| crystal | symmetry | method | remark | result | measured |
|---|---|---|---|---|---|
| W7Co6 | R-3m | r²SCAN | - | distance to the convex hull 91 meV atom⁻¹; cohesive energy (E$_{coh}$) 6.38 eV atom⁻¹; DOS(E$_F$) 0.84 per eV per atom; bare linear specific-heat coefficient γ$_b$ 25.6 mJ/(mol K²); ρ 16.12 g cm⁻³; SOC-corrected formation energy 0.099 eV atom⁻¹ | - |
| PaSnS$_4$ | C2/m, #12 | r²SCAN+rVV10 | - | distance to the convex hull 123 meV atom⁻¹; cohesive energy (E$_{coh}$) 4.90 eV atom⁻¹; DOS(E$_F$) 0.47 per eV per atom; bare linear specific-heat coefficient γ$_b$ 6.66 mJ/(mol K²); ρ 5.10 g cm⁻³; SOC-corrected formation energy -1.139 eV atom⁻¹ | - |
| CaCuZn$_6$ | P4/mmm, #123 | r²SCAN | - | distance to the convex hull 107 meV atom⁻¹; cohesive energy (E$_{coh}$) 1.98 eV atom⁻¹; DOS(E$_F$) 0.38 per eV per atom; bare linear specific-heat coefficient γ$_b$ 7.12 mJ/(mol K²); ρ 5.96 g cm⁻³ | - |
| V4W4Mo3 | I4/mmm | r²SCAN | - | distance to the convex hull 23 meV atom⁻¹; cohesive energy (E$_{coh}$) 6.22 eV atom⁻¹; DOS(E$_F$) 0.54 per eV per atom; bare linear specific-heat coefficient γ$_b$ 14.0 mJ/(mol K²); ρ 12.51 g cm⁻³; SOC-corrected formation energy -0.085 eV atom⁻¹ | - |
| PdAu2Zn | P4/mmm | r²SCAN | - | distance to the convex hull 0.0 meV atom⁻¹; cohesive energy (E$_{coh}$) 3.42 eV atom⁻¹; DOS(E$_F$) 0.17 per eV per atom; bare linear specific-heat coefficient γ$_b$ 1.60 mJ/(mol K²); ρ 14.86 g cm⁻³; SOC-corrected formation energy -0.322 eV atom⁻¹ | - |
| ZnIn$_2$ | I4/mcm, #140 | r²SCAN | - | distance to the convex hull 38 meV atom⁻¹; cohesive energy (E$_{coh}$) 2.06 eV atom⁻¹; DOS(E$_F$) 0.37 per eV per atom; bare linear specific-heat coefficient γ$_b$ 2.64 mJ/(mol K²); ρ 7.39 g cm⁻³ | - |
| SrAg$_2$ZnIn | Imm2, #44 | r²SCAN | - | distance to the convex hull 50 meV atom⁻¹; cohesive energy (E$_{coh}$) 2.55 eV atom⁻¹; DOS(E$_F$) 0.40 per eV per atom; bare linear specific-heat coefficient γ$_b$ 4.75 mJ/(mol K²); ρ 6.86 g cm⁻³ | - |
| Ba$_3$Ni$_4$In$_4$ | I$\bar{4}$3m, #217 | r²SCAN | - | distance to the convex hull 114 meV atom⁻¹; cohesive energy (E$_{coh}$) 3.39 eV atom⁻¹; DOS(E$_F$) 0.65 per eV per atom; bare linear specific-heat coefficient γ$_b$ 16.9 mJ/(mol K²); ρ 6.89 g cm⁻³ | - |
| BaYB$_{12}$ | P4/mmm, #123 | r²SCAN | - | distance to the convex hull 0.0 meV atom⁻¹; cohesive energy (E$_{coh}$) 6.24 eV atom⁻¹; DOS(E$_F$) 0.07 per eV per atom; bare linear specific-heat coefficient γ$_b$ 2.4 mJ/(mol K²); ρ 4.07 g cm⁻³ | - |
| cubic Laves phase YIr$_2$ | - | r²SCAN | - | distance to the convex hull 0.0 meV atom⁻¹; cohesive energy (E$_{coh}$) 7.00 eV atom⁻¹; DOS(E$_F$) 0.52 per eV per atom; bare linear specific-heat coefficient γ$_b$ 3.69 mJ/(mol K²); ρ 14.68 g cm⁻³; SOC-corrected formation energy -0.880 eV atom⁻¹ | formation enthalpy -178.2 kJ/mol (powder, direct synthesis calorimetry at 1473 K) |
| CoSn3Te | P21 | r²SCAN+rVV10 | - | distance to the convex hull 94 meV atom⁻¹; cohesive energy (E$_{coh}$) 3.61 eV atom⁻¹; DOS(E$_F$) 0.41 per eV per atom; bare linear specific-heat coefficient γ$_b$ 4.90 mJ/(mol K²); ρ 7.41 g cm⁻³; SOC-corrected formation energy -0.029 eV atom⁻¹ | - |
| Ti$_3$Ir$_5$ | Cmmm, #65 | r²SCAN | - | distance to the convex hull 0.0 meV atom⁻¹; cohesive energy (E$_{coh}$) 7.10 eV atom⁻¹; DOS(E$_F$) 0.46 per eV per atom; bare linear specific-heat coefficient γ$_b$ 8.72 mJ/(mol K²); ρ 15.69 g cm⁻³; SOC-corrected formation energy -0.881 eV atom⁻¹ | - |
| YRuIr$_2$B | P4/mmm, #123 | r²SCAN | - | distance to the convex hull 67 meV atom⁻¹; cohesive energy (E$_{coh}$) 6.80 eV atom⁻¹; DOS(E$_F$) 0.32 per eV per atom; bare linear specific-heat coefficient γ$_b$ 3.75 mJ/(mol K²); ρ 13.25 g cm⁻³; SOC-corrected formation energy -0.609 eV atom⁻¹ | - |
| Ba3Au3Sn8 | C2/m | r²SCAN | - | distance to the convex hull 96 meV atom⁻¹; cohesive energy (E$_{coh}$) 3.53 eV atom⁻¹; DOS(E$_F$) 0.30 per eV per atom; bare linear specific-heat coefficient γ$_b$ 9.9 mJ/(mol K²); ρ 7.76 g cm⁻³; SOC-corrected formation energy -0.499 eV atom⁻¹ | - |
| Ta$_2$S | Pbcm, #57 | r²SCAN | - | distance to the convex hull 27 meV atom⁻¹; cohesive energy (E$_{coh}$) 7.00 eV atom⁻¹; DOS(E$_F$) 0.33 per eV per atom; bare linear specific-heat coefficient γ$_b$ 2.31 mJ/(mol K²); ρ 12.41 g cm⁻³; SOC-corrected formation energy -0.712 eV atom⁻¹ | - |
| Sc$_3$ZrTi | Amm2, #38 | r²SCAN | - | distance to the convex hull 78 meV atom⁻¹; cohesive energy (E$_{coh}$) 4.42 eV atom⁻¹; DOS(E$_F$) 0.87 per eV per atom; bare linear specific-heat coefficient γ$_b$ 10.25 mJ/(mol K²); ρ 3.97 g cm⁻³ | - |
| LaPd$_7$P$_2$ | I4/mmm, #139 | r²SCAN | - | distance to the convex hull 123 meV atom⁻¹; cohesive energy (E$_{coh}$) 4.56 eV atom⁻¹; DOS(E$_F$) 0.45 per eV per atom; bare linear specific-heat coefficient γ$_b$ 10.5 mJ/(mol K²); ρ 9.43 g cm⁻³ | - |
| ScWB$_4$ | Immm, #71 | r²SCAN | - | distance to the convex hull 58 meV atom⁻¹; cohesive energy (E$_{coh}$) 6.80 eV atom⁻¹; DOS(E$_F$) 0.27 per eV per atom; bare linear specific-heat coefficient γ$_b$ 3.90 mJ/(mol K²); ρ 8.31 g cm⁻³; SOC-corrected formation energy -0.661 eV atom⁻¹ | - |
| AlB2-type CaGa$_2$ | - | r²SCAN | - | distance to the convex hull 20 meV atom⁻¹; cohesive energy (E$_{coh}$) 3.17 eV atom⁻¹; DOS(E$_F$) 0.45 per eV per atom; bare linear specific-heat coefficient γ$_b$ 3.21 mJ/(mol K²); ρ 4.35 g cm⁻³ | - |
| PrAuPb | P6$_3$/mmc, #194 | r²SCAN | 4f levels left out | distance to the convex hull 133 meV atom⁻¹; DOS(E$_F$) 0.30 per eV per atom; bare linear specific-heat coefficient γ$_b$ 2.13 mJ/(mol K²); ρ 11.23 g cm⁻³; SOC-corrected formation energy -0.706 eV atom⁻¹ | - |
| Sc$_2$NiRu$_3$ | R$\bar{3}$m, #166 | r²SCAN | - | distance to the convex hull 1 meV atom⁻¹; cohesive energy (E$_{coh}$) 5.69 eV atom⁻¹; DOS(E$_F$) 0.50 per eV per atom; bare linear specific-heat coefficient γ$_b$ 7.08 mJ/(mol K²); ρ 8.09 g cm⁻³ | - |
| La$_2$IrAu$_3$Al$_4$ | P$\bar{4}$m2, #115 | r²SCAN | - | distance to the convex hull 45 meV atom⁻¹; cohesive energy (E$_{coh}$) 4.79 eV atom⁻¹; DOS(E$_F$) 0.52 per eV per atom; bare linear specific-heat coefficient γ$_b$ 12.2 mJ/(mol K²); ρ 9.59 g cm⁻³; SOC-corrected formation energy -0.858 eV atom⁻¹ | - |
| MoPdPt | Pmmm, #47 | r²SCAN | - | distance to the convex hull 8 meV atom⁻¹; cohesive energy (E$_{coh}$) 5.39 eV atom⁻¹; DOS(E$_F$) 0.61 per eV per atom; bare linear specific-heat coefficient γ$_b$ 4.35 mJ/(mol K²); ρ 14.72 g cm⁻³; SOC-corrected formation energy -0.242 eV atom⁻¹ | - |
| SrGe$_5$ | Imma, #74 | r²SCAN | - | distance to the convex hull 163 meV atom⁻¹; cohesive energy (E$_{coh}$) 3.66 eV atom⁻¹; DOS(E$_F$) 0.24 per eV per atom; bare linear specific-heat coefficient γ$_b$ 3.42 mJ/(mol K²); ρ 5.58 g cm⁻³ | - |
| Y$_5$Rh$_2$Sn | I4/mcm, #140 | r²SCAN | - | distance to the convex hull 33 meV atom⁻¹; cohesive energy (E$_{coh}$) 5.09 eV atom⁻¹; DOS(E$_F$) 0.91 per eV per atom; bare linear specific-heat coefficient γ$_b$ 17.28 mJ/(mol K²); ρ 6.29 g cm⁻³; SOC-corrected formation energy -0.746 eV atom⁻¹ | - |
| Sc$_3$CuAl$_3$ | Imm2, #44 | r²SCAN | - | distance to the convex hull 60 meV atom⁻¹; cohesive energy (E$_{coh}$) 4.25 eV atom⁻¹; DOS(E$_F$) 0.66 per eV per atom; bare linear specific-heat coefficient γ$_b$ 10.92 mJ/(mol K²); ρ 3.53 g cm⁻³ | - |
| Zr$_3$Pd$_{12}$In | P4/mmm, #123 | r²SCAN | - | distance to the convex hull 0.0 meV atom⁻¹; cohesive energy (E$_{coh}$) 5.07 eV atom⁻¹; DOS(E$_F$) 0.15 per eV per atom; bare linear specific-heat coefficient γ$_b$ 5.6 mJ/(mol K²); ρ 10.82 g cm⁻³ | - |
| AlHf$_3$N$_2$ | P6$_3$/mmc, #194 | r²SCAN | - | distance to the convex hull 31 meV atom⁻¹; cohesive energy (E$_{coh}$) 6.79 eV atom⁻¹; DOS(E$_F$) 0.28 per eV per atom; bare linear specific-heat coefficient γ$_b$ 4.02 mJ/(mol K²); ρ 11.47 g cm⁻³; SOC-corrected formation energy -1.410 eV atom⁻¹ | - |
| HgCrAsO6 | P312 | r²SCAN+U | - | distance to the convex hull 95 meV atom⁻¹; DOS(E$_F$) 0.03 per eV per atom; bare linear specific-heat coefficient γ$_b$ 0.54 mJ/(mol K²); ρ 6.85 g cm⁻³; SOC-corrected formation energy -1.282 eV atom⁻¹ | - |
| Pd6Ag2Ge | P-62m | r²SCAN | - | distance to the convex hull 64 meV atom⁻¹; cohesive energy (E$_{coh}$) 3.97 eV atom⁻¹; DOS(E$_F$) 0.33 per eV per atom; bare linear specific-heat coefficient γ$_b$ 7.02 mJ/(mol K²); ρ 11.03 g cm⁻³ | - |
| Mo$_3$S$_3$I | R$\bar{3}$, #148 | r²SCAN | - | distance to the convex hull 14 meV atom⁻¹; cohesive energy (E$_{coh}$) 4.59 eV atom⁻¹; DOS(E$_F$) 0.58 per eV per atom; bare linear specific-heat coefficient γ$_b$ 9.59 mJ/(mol K²); ρ 5.80 g cm⁻³; SOC-corrected formation energy -0.728 eV atom⁻¹ | - |
| PrAgAs$_2$ | Pnma, #62 | r²SCAN | - | distance to the convex hull 0.0 meV atom⁻¹; DOS(E$_F$) 0.12 per eV per atom; bare linear specific-heat coefficient γ$_b$ 1.12 mJ/(mol K²); ρ 7.43 g cm⁻³ | - |